Simulation summary

AgF₆Pd in P1̄, No. 2 by r2SCAN meta-GGA => highest mode slope 6.1 cm-1/GPa, highest mode Gruneisen parameter 0.35, least Gruneisen parameter of modes from 50 cm-1 -0.8, bulk modulus 35 GPa
CaF₅Mn in C2/c, No. 15 by r2SCAN+U => highest mode slope 8.9 cm-1/GPa, highest mode Gruneisen parameter 1.05, least Gruneisen parameter of modes from 50 cm-1 -7.1, bulk modulus 75 GPa
Li₈O₆Sn in R3̄, No. 148 by r2SCAN meta-GGA => highest mode slope 8.6 cm-1/GPa, highest mode Gruneisen parameter 1.36, least Gruneisen parameter of modes from 50 cm-1 0.36, bulk modulus 103 GPa
Mn3Al10 in P63/mmc by r2SCAN meta-GGA => highest mode slope 6.4 cm-1/GPa, highest mode Gruneisen parameter 1.50, least Gruneisen parameter of modes from 50 cm-1 1.25, bulk modulus 101 GPa
MnPd₇ in Fm3̄m, No. 225 by r2SCAN meta-GGA => highest mode slope 3.3 cm-1/GPa, highest mode Gruneisen parameter 2.50, least Gruneisen parameter of modes from 50 cm-1 1.7, bulk modulus 174 GPa
Ti2PbC in P63/mmc by r2SCAN meta-GGA => highest mode slope 4.9 cm-1/GPa, highest mode Gruneisen parameter 1.05, least Gruneisen parameter of modes from 50 cm-1 1.0, bulk modulus 129 GPa
A-type O₃Y₂ in P3̄m1, No. 164 by r2SCAN meta-GGA => highest mode slope 4.2 cm-1/GPa, highest mode Gruneisen parameter 1.24, least Gruneisen parameter of modes from 50 cm-1 0.8, bulk modulus 147 GPa; vs experiment: O3Y2 (Ia-3): bulk modulus 149.5 GPa (single crystal, Brillouin scattering)
hcp Ru in P63/mmc by r2SCAN meta-GGA => highest mode slope 2.1 cm-1/GPa, highest mode Gruneisen parameter 2.73, least Gruneisen parameter of modes from 50 cm-1 1.4, bulk modulus 338 GPa; vs experiment: bulk modulus 320.8 GPa (300 K)
F₄GaIn in Cmcm, No. 63 by r2SCAN meta-GGA => highest mode slope 5.1 cm-1/GPa, highest mode Gruneisen parameter 0.34, bulk modulus 38 GPa
α-GeTa₃ by r2SCAN meta-GGA => highest mode slope 2.0 cm-1/GPa, highest mode Gruneisen parameter 1.54, least Gruneisen parameter of modes from 50 cm-1 0.6, bulk modulus 211 GPa
thortveitite-type As₂Ca₂O₇ by r2SCAN meta-GGA => highest mode slope 6.7 cm-1/GPa, highest mode Gruneisen parameter 0.62, least Gruneisen parameter of modes from 50 cm-1 -1.4, bulk modulus 87 GPa
HfO₄Ti in P1̄, No. 2 by r2SCAN meta-GGA => highest mode slope 3.5 cm-1/GPa, highest mode Gruneisen parameter 0.70, bulk modulus 161 GPa; vs experiment: HfO4Ti (columbite-type (alpha-PbO2), disordered cations, Pbcn): bulk modulus 147 GPa (ceramic, 300 K, high-pressure x-ray diffraction)
MoO₄Zn in P2/c, No. 13 by r2SCAN meta-GGA => highest mode slope 3.5 cm-1/GPa, highest mode Gruneisen parameter 0.58, least Gruneisen parameter of modes from 50 cm-1 0.12, bulk modulus 145 GPa
Mg₂PtSi in P6₃/mmc, No. 194 by r2SCAN meta-GGA => highest mode slope 4.9 cm-1/GPa, highest mode Gruneisen parameter 1.51, least Gruneisen parameter of modes from 50 cm-1 -0.1, bulk modulus 104 GPa